Computed values

Compound, Space group, Case, experiment, Theory, Remark, Result
Ge3 Np1, No. 221, -, -, r2SCAN, -, formation energy -0.3 eV/atom
Ba1 Pd1 Pt1, No. 74, -, -, r2SCAN, -, nearest neighbours (Pt–Pt) 2.80 Å; nearest neighbours (Pd–Pt) 2.83 Å; nearest neighbours (Ba–Pd) 3.29 Å
O7 S1 Te2, No. 31, "C_{O} defect, Wyckoff position 2a (0, 0.36, 0.78)", -, r2SCAN+rVV10 with HSE06 band edges, "The perfect crystal gains by a distortion that a defect or a carrier set off in another calculation, so it is probably unstable at 0 K, and these numbers are for the undistorted form", unpaired electrons (charge +2) 0.00; unpaired electrons (charge +1) 1; unpaired electrons (charge 0) 0.00; unpaired electrons (charge -1) 1; unpaired electrons (charge -2) 0.00
Br6 Cd1 Hf1, No. 163, -, -, r2SCAN+rVV10 shifted to the HSE06 gap, -, onset of direct absorption at 1 per μm 4.05 eV; calculated onset above band gap 0.03 eV; onset of direct absorption at 10 per μm 4.21 eV; direct absorption at 589 nm 0.00 per μm; efficiency of an ideal solar cell 0.5 μm thick by direct absorption 0.0 %
Ga2 La3 Sr1, No. 26, -, -, r2SCAN, -, magnetic moment 0.2 μB/atom
Zr2TeS, Pmc21, -, -, r2SCAN, -, volume 23 Å³/atom
Nb3 Ni1 O24 P6, No. 1, -, -, r2SCAN+U, -, nearest neighbours (P–O) 1.47 Å; nearest neighbours (Ni–O) 1.90 Å; nearest neighbours (Nb–O) 1.93 Å
C2 Cu1 N3, No. 63, holes, -, HSE06+SOC, -, Seebeck coefficient at 900 K (doping 1e+18 per cm³) 812 μV/K; Seebeck coefficient at 900 K (doping 1e+19 per cm³) 614 μV/K; Seebeck coefficient at 900 K (doping 1e+20 per cm³) 416 μV/K; Seebeck coefficient at 900 K (doping 1e+21 per cm³) 224 μV/K
Al1 Cd1 Sb1 Te1, No. 31, temperature: 300, -, Boltzmann equation in r2SCAN+rVV10, -, "mean lattice thermal conductivity in r2SCAN with dispersion forces at 300 K 5.24 W/(m K); lattice thermal conductivity in its worst direction at 300 K by the Boltzmann equation in r2SCAN 4.07 W/(m K); ratio of the best direction's lattice thermal conductivity to the worst's at 300 K by the Boltzmann equation in r2SCAN 1.61; mean width of the phonons, as a share of their frequency, at 300 K by the Boltzmann equation in r2SCAN 1.19 %; share of the lattice thermal conductivity that is tunnelling between modes at 300 K by the Boltzmann equation in r2SCAN 1.11 %"
PbSi4C3Ge2, Imm2, -, -, LDA, -, density of states within about 0.2 eV of the Fermi level 0.177 states/eV per atom
Ga1 In1 Te4 Zn1, No. 82, -, -, HSE06, -, formation energy -0.5 eV/atom
FePTe4, C2/m, -, -, rev-vdW-DF2, -, density of states within about 0.2 eV of the Fermi level 0.650 states/eV per atom
Pb6 S5, No. 12, -, -, HSE06+SOC, -, "undoped Seebeck coefficient (third, 300 K) -72 μV/K; undoped Seebeck coefficient (third, 600 K) -119 μV/K; undoped Seebeck coefficient (third, 900 K) -127 μV/K"
Co2 Ni1 Si5 Ta1(11-20), No. 156, 5.7 Å thick film, -, PBEsol, -, surface energy 2.1 J/m2
Hg4 Se3 Sn1 Te2, No. 160, -, -, r2SCAN, without LO-TO splitting, highest zone-center phonon 153 cm-1
C2H4N5NaO6, No. 15, -, -, r2SCAN+rVV10, -, electron density of states mass 12 m_e; effective density of conduction states at 300 K 9.9e+20 per cm³; distance to the next conduction band 0.00 eV; hole mass 16 m_e; hole density of states mass 11 m_e; effective density of valence states at 300 K 9.7e+20 per cm³
Fe1 O4 Ru1, No. 109, -, -, r2SCAN, -, Curie Weiss temperature -994 K
N5 Sc1 Ti4, No. 71, -, -, r2SCAN, -, bulk modulus 277 GPa
As1 Ge1 N2 V4, No. 187, -, -, r2SCAN, -, resistivity times mean free path along worst axis 24.9 ×10⁻¹⁶ Ω m²; spin polarisation of current -31 %
O8 P2 Ra1 Si1, No. 12, -, -, r2SCAN, -, electron effective mass 0.49 m_e
Co4 Fe1 Pd3, No. 6, -, -, PBEsol, -, volume 12 Å³/atom
Zn(0001)/ZnAl2O4(001), -, -, -, r2SCAN+rVV10, -, spacing 2.72 Å
alpha-Sr2VO4, I4/mmm, -, -, r2SCAN, -, lowest optical phonon at the zone centre (negative if imaginary) 126.4 cm⁻¹
Au2 Ga2 Sb1, No. 194, "V_{Sb}× defect, 30-atom supercell, elemental reference states", -, HSE06, doubtful: it includes the strain energy of another functional's geometry, formation energy 0.6 eV
Co1 Rb2 S2, No. 72, -, -, r2SCAN+rVV10, -, mean Bader charge (Rb) 0.79 e; mean Bader charge (Co) 0.84 e; mean Bader charge (S) -1.21 e
Al2 Gd6 S14 Si1, No. 143, -, -, r2SCAN, -, "electrons per atom (filled shells, Gd 5d) 1.8; electrons per atom (filled shells, Gd 4f) 7.1; band centre from the valence band top (filled shells, Gd 4f) -4.38 eV; electrons per atom (filled shells, Al 3p) 1.6; electrons per atom (filled shells, Si 3p) 2.2; electrons per atom (filled shells, S 3p) 4.7"
amorphous scandium-oxygen (40 at.% Sc and 60 at.% O), -, "Nb_{Sc} defect, arithmetic mean over sites", -, HSE06, this method missed its lab check; a learned potential made the glass, vertical level above valence band (charge 0 to +1) 3.07 eV; vertical level below conduction band (charge 0 to +1) 2.42 eV
Cd1 S3 Zn2, No. 9, "V_{S} defect, Wyckoff position 4a (0.14, 0.26, 0.87)", -, r2SCAN with HSE06 band edges, further charges may be stable, transition level above valence band (+2/0) 1.51 eV; transition level below conduction band (+2/0) 1.31 eV
HfZrRh2Sb2, R3m, -, -, r2SCAN, -, bulk over shear modulus 2.17; longitudinal sound speed 5.04 km/s; transverse sound speed 2.69 km/s; mean sound speed 3.01 km/s; Debye temperature 326 K; minimum lattice thermal conductivity 0.77 W/(m K)
TeBiI, P3m1, -, "formation enthalpy = -82.58 kJ/mol (298 K, EMF data of Aliev and Babanly 2008)", RPA@r2SCAN, -, formation energy -0.5 eV/atom
Ca2 Ni2 Si1, No. 15, -, -, r2SCAN, -, field gradient Vzz (Ca) 3.62 ×10²¹ V/m²; field gradient's asymmetry (Ca) 0.79; quadrupole coupling size (Ca) 3.57 MHz; highest NQR line (Ca) 0.715 MHz; field gradient Vzz (Ni) 3.45 ×10²¹ V/m²; field gradient's asymmetry (Ni) 0.97
β-Ga2O3, -, -, bulk modulus = 202 GPa (β), "PET-MAD, Reuss's bound at 300 K, on a structure that the potential relaxed and DFT didn't", -, bulk modulus 171 GPa